Computed values

## cubic Al3GaAs4 (P-43m, #215)
PET-MAD-S 1.6 (machine-learned potential) results
cell volume per atom: 22.9 Å^3/atom

## orthorhombic NbSbO4 (Pna2_1, #33), Sb-site Te
HSE06 hybrid DFT results
(+/−) level relative to the valence band maximum: 2.71 eV
(+/−) level's depth below the conduction band minimum: 1.02 eV

## Cu2ZnSiSe4 (Pmn21)
r2SCAN meta-GGA results
ρ: 5.27 g/cm^3
E_compound − E_competing phases: 4 meV atom⁻¹
cohesive energy of the solid: 3.49 eV/atom
measured: density = 5.242 g/cm³ (wurtz-stannite, 300 K, X-ray)

## trigonal Hf2TaC3 (P-3m1, #164)
RPA@r2SCAN results
remark: doubtful: it includes the strain energy of another functional's geometry
heat of formation: -0.98 eV/atom

## tetragonal Fe2As (P4/nmm, #129)
PBEsol, Reuss's bound, as under hydrostatic pressure results
incompressibility: 167 GPa
measured: bulk modulus = 168.6 GPa (high-pressure synchrotron X-ray diffraction)

## trigonal BaTiAs2O8 (P-3m1, #164)
DFT (PBEsol) results
lowest optical-branch frequency at the BZ center (negative for an imaginary mode): -92.78 1/cm
mean electronic dielectric constant ε∞: 3.928
mean long-wavelength refractive index: 1.982
linear birefringence (e-ray index minus o-ray index): -0.084

## triclinic Ca4P6O19 (P-1, #2), O-site F, Wyck. 2i, x/a = 0.18, y/b = 0.97, z/c = 0.44
HSE06 hybrid DFT results
(+/−) level relative to the valence band maximum: 4.58 eV
(+/−) level's depth below the conduction band minimum: 2.85 eV

## orthorhombic Rb2LiCaI5 (Cmc2_1, #36)
r2SCAN+rVV10 results
heat of formation: -1.70 eV/atom

## monoclinic Na2Ca3PaS6 (C2/m, #12)
r2SCAN meta-GGA results
distance to the convex hull: 8 meV atom⁻¹
cohesive energy of the solid: 4.81 eV/atom
ρ: 3.53 g/cm^3
DFT+SOC formation energy: -2.101 eV/atom

## hexagonal CaCuSi2 (P6_3/mmc, #194)
SOGGA results
remark: without LO-TO splitting
highest phonon wavenumber at q = 0 (without LO–TO splitting): 324 1/cm

## cubic ScHfFeIr (F-43m, #216)
r2SCAN meta-GGA results
magnetic moment: 0.00 μB per atom

## I4/mcm W2B(211) on C2/m GaTe(20-1)
r2SCAN+rVV10 with HSE06 band edges results
remark: this method failed a lab check: a barrier's change between two metals on one substrate
n-type Schottky barrier height: 1.36 eV
p-type Schottky barrier height: 0.29 eV

## tetragonal PrRh2Ge2 (I4/mmm, #139)
r2SCAN meta-GGA results
average Bader charge of Pr: 1.60 e
average Bader charge of Rh: -0.64 e
average Bader charge of Ge: -0.15 e

## tetragonal RuCoGa2 (P4/mmm, #123)
DFT (PBEsol) results
lowest optical-branch frequency at the BZ center (negative for an imaginary mode): 105.2 1/cm
basal-plane ρe-ph at 300 K: 5.580 μΩ cm
c-axis electron-phonon resistivity at 300 K: 6.717 μΩ cm
electron-phonon mass enhancement parameter λ: 0.127
300 K electron mean free path: 19.61 nm

## tetragonal Ru5Pt4 (I4/mmm, #139)
vdW-DF3-opt1 results
mean density of states in a window of roughly ±0.2 eV centred on EF: 0.898 states/eV per atom

## tetragonal Sn2Pb3SeTe4 (I4/mmm, #139)
r2SCAN meta-GGA results
lattice constant a: 4.531 angstrom
c-axis lattice parameter: 32.00 angstrom
ρ: 7.322 g/cm^3
mean nearest-neighbor separation: 3.155 angstrom
mean separation ⟨d⟩ between lead and its 6 closest neighbors: 3.218 angstrom

## film of orthorhombic BaAu2P4(001) on cubic ZnS(110)
r2SCAN+rVV10 results
closest atomic contact across the interface: 2.21 angstrom

## K7Au5O2 (Immm)
r2SCAN meta-GGA results
distance to the convex hull: 21 meV atom⁻¹
cohesive energy of the solid: 2.74 eV/atom
ρ: 5.56 g/cm^3
DFT+SOC formation energy: -0.657 eV/atom

## monoclinic Y2Ni2Ga (C2/c, #15)
r2SCAN meta-GGA results
main component Vzz of the EFG tensor at Y: 5.67 ×10²¹ V/m²
ηQ(Y): 0.49
main component Vzz of the EFG tensor at Ni: 4.68 ×10²¹ V/m²
ηQ(Ni): 0.17
modulus of the nickel nuclear quadrupole coupling e²Qq/h: 18.3 MHz
highest Ni NQR frequency: 9.21 MHz

## hexagonal La3NiAl3Ge2 (P-62m, #189)
r2SCAN meta-GGA results
Al 3p PDOS per atom integrated over occupied states: 2.1
occupied Al 3p band centre relative to EF: -2.88 eV
Ge 4s PDOS per atom integrated over occupied states: 1.3
occupied Ge 4s band centre relative to EF: -8.33 eV
Ge 4p PDOS per atom integrated over occupied states: 2.8
occupied Ge 4p band centre relative to EF: -2.23 eV

## InZrBr5 (C2/c)
r2SCAN+rVV10 results
main component Vzz of the EFG tensor at In: -3.70 ×10²¹ V/m²
ηQ(In): 0.85
modulus of the indium nuclear quadrupole coupling e²Qq/h: 69.1 MHz
highest In NQR frequency: 10.8 MHz
main component Vzz of the EFG tensor at Zr: 14.9 ×10²¹ V/m²
ηQ(Zr): 0.34

## trigonal Fe2GaAl2Te2 (P-3m1, #164)
r2SCAN meta-GGA results
G-modulus: 19 GPa
E: 48 GPa

## cubic MnNi6As (Fm-3m, #225)
r2SCAN meta-GGA results
heat of formation: -0.14 eV/atom

## orthorhombic Ca2SiO4 (Pbam, #55)
rigid-ion Morse (force field) results
lowest optical-branch frequency at the BZ center (negative for an imaginary mode): -293.7 1/cm